Ba2Ti7O16 [R-3] by DFT-r2SCAN => field gradient Vzz (Ba) -14.3 ×10²¹ V/m², field gradient's asymmetry (Ba) 0.00, quadrupole coupling size (Ba) 81.5 MHz, highest NQR line (Ba) 40.7 MHz
GaSmSb2 [#20] by r2SCAN+rVV10 => reflectance (450 nm) 51 %, reflectance (550 nm) 50 %, reflectance (633 nm) 51 %, reflectance (650 nm) 53 %
RhCuF6 [#163] by DFT-r2SCAN => energy above hull 9 meV/atom, cohesive energy 3.60 eV/atom, density 5.19 g/cm³
PdF2 [#205], at 300 K by DFT-r2SCAN => cubic forces at classical thermal displacements percent of harmonic 23, four phonon percent of heat carrying phonons scattering 11, tunnelling percent of conductivity 2
ZnLiF4 [#14] by DFT-r2SCAN => distance to the next valence band of its spin 0.10 eV, distance to the valence top of the other spin 0.13 eV
TlRbS5 [#8] by DFT (LDA) => bulk modulus 19 GPa
Mg3Pb4S7 [R-3m], +0.75% uniaxial strain along [0001] by PET-MAD-S 1.6 (machine-learned potential) => lowest optical phonon at the zone centre (negative if imaginary) 30.26 cm⁻¹
Ga2RuZr [#11] by DFT-r2SCAN => formation energy -0.56 eV/atom
TlTaS3 [Pnma] by PBE0 => theoretical band gap 1.89 eV [measured: band gap = 0.78 eV (chain structure of edge-sharing double octahedra, powder, optical measurement)]
Pt5PdTi2 [#55] by DFT-r2SCAN => volume 15.0 Å³/atom
Al3CuP2S2 [#115] by DFT-PBEsol => elastic Debye temperature 454.6 K
type-I clathrate Si [#223], (100) slab, top layer 6 Si, then 2 Si and, on the other side, top layer 2 Si, then 4 Si by DFT-r2SCAN => mean surface energy 1.26 J/m², mean tensile surface stress averaged over directions 0.2 N/m [measured: Si (diamond, Fd-3m): surface energy = 1.36 J/m² (single crystal, (100) face)]
Al4Ta2Y [#139] by linear response in r2SCAN => electron-phonon coupling λ 0.28
OsZr2Si2 [#127] by DFT-r2SCAN => field gradient Vzz (Zr) 2.77 ×10²¹ V/m², quadrupole coupling size (Zr) 11.8 MHz, highest NQR line (Zr) 3.50 MHz, field gradient's asymmetry (Si) 0.66
VFeSi [Pnma] by DFT-r2SCAN => elastic constant (C11) 289 GPa, elastic constant (C12) 173 GPa, elastic constant (C13) 78.9 GPa, elastic constant (C22) 212 GPa, elastic constant (C23) 122 GPa, elastic constant (C33) 300 GPa
In3SeS4 [Cm] by r2SCAN+rVV10 => density 4.61 g/cm³, cohesive energy 3.49 eV/atom, states at Fermi level 0.159 per eV per atom
β-HgCu2I4 by r2SCAN and r2SCAN+rVV10 => highest polar longitudinal frequency 142 cm-1
SrEuCmNbO6 [#2] by DFT-r2SCAN => mean Bader basin volume (Sr) 16.5 Å³, mean Bader basin volume (Eu) 17.8 Å³, mean Bader basin volume (Cm) 16.8 Å³, mean Bader basin volume (Nb) 9.1 Å³, mean Bader basin volume (O) 14.1 Å³
Li-exchanged natrolite (Li2Al2Si3O10·2H2O) by DFT-r2SCAN => static dielectric constant 6.1
Ta2Si [#140] by DFT-r2SCAN => states at Fermi level with spin-orbit coupling 0.37 per eV per atom, cohesive energy with spin-orbit coupling 7.19 eV/atom
LiH [Fm-3m], on the r2SCAN structure by an optimally tuned hybrid => theoretical least direct gap 5.12 eV
C12H10O2PbS2 [#14] by r2SCAN with spin–orbit coupling => valence spin splitting 0.00 meV, valence spin splitting coefficient α 0.00 eV Å, conduction spin splitting 0.00 meV, conduction spin splitting coefficient α 0.00 eV Å
W3V5O20 [#1] by r2SCAN+U => elastic constant (C45) 0.2 GPa, elastic constant (C46) 0.0 GPa, elastic constant (C56) -0.6 GPa
CuRb2Cl4 [#64] by vdW-DF2 => magnetic moment 0.14 μB/atom
Au2AlCaBa [#119] by HSE12s => density of states within about 0.2 eV of the Fermi level 0.517 states/eV per atom
HP-KB3O5, valence-band holes by r2SCAN with spin–orbit coupling (remark: The holes are so heavy that they may hop rather than move in bands, which the calculation assumes) => Seebeck coefficient at 600 K (doping 1e+18 per cm³) 757 μV/K, Seebeck coefficient at 600 K (doping 1e+19 per cm³) 558 μV/K, Seebeck coefficient at 600 K (doping 1e+20 per cm³) 360 μV/K, Seebeck coefficient at 600 K (doping 1e+21 per cm³) 160 μV/K
KN3H8 [#20] by r2SCAN+rVV10 shifted to the HSE06 gap => refractive index at 589 nm (along a) 1.57, refractive index at 589 nm (along b) 1.64, refractive index at 589 nm (along c) 1.55
KTl2SnBr6 [P21/c], 119Sn Mössbauer spectrum by r2SCAN+rVV10 => isomer shift against CaSnO3 or SnO2 (Sn) 2.82 mm/s, quadrupole splitting (Sn) -0.06 mm/s, field gradient Vzz (Sn) 0.73 ×10²¹ V/m², field gradient's asymmetry (Sn) 0.55
MoAlO4 [#65] by r2SCAN+U => free path beyond which half of the heat is carried at 300 K by the Boltzmann equation in r2SCAN+U 32.6 nm, share of the heat-carrying phonons' scattering that is by four-phonon collisions at 300 K by the Boltzmann equation in r2SCAN+U 4.8 %
AlPdF6 [#2], (110) slab by DFT-r2SCAN => length of the adsorbed CO's bond 1.119 Å
Fm-3m Ni (100)/P4/nmm Ta2Se (001) junction by r2SCAN+rVV10 => work of separation 1.62 J/m², shortest distance across 2.38 Å, contact potential 1.42 eV
HfSiO4 covered by largely disordered PtTi, with 2 interfacial O atoms per nm² by r2SCAN with HSE06 band edges (remark: a learned potential made the glass; doubtful) => hole barrier 4.566 eV